Calculated properties

formula & symmetry & case & measured & theory & volume [Å³/atom] \\
\hline
Ru$_{6}$Al$_{4}$SiGe & C2/m & under uniaxial strain of -1% in the [100] direction & - & PBEsol & 13 \\
Ca$_{3}$In$_{4}$Sn & Cmcm & - & - & r2SCAN & 28 \\
Sc2Al2GaN5 & R-3m & - & - & PET-OMat-S (machine-learned potential) & 10 \\
HfNbTi$_{2}$N$_{2}$ & Pm & - & - & PBEsol & 13 \\
Pd6Pt5In & Cmmm & - & - & r2SCAN & 15 \\
Nb2Te4O13 & Pc & - & Nb2Te4O13 (P-1): volume = 14.45 Å³/atom (diffraction) & r2SCAN & 15 \\
SiGeSb$_{2}$Se$_{6}$ & R3 & - & - & BEEF-vdW & 30 \\
V$_{5}$Al$_{2}$C$_{3}$ & R$\bar{3}$m & - & - & HSE06 & 11 \\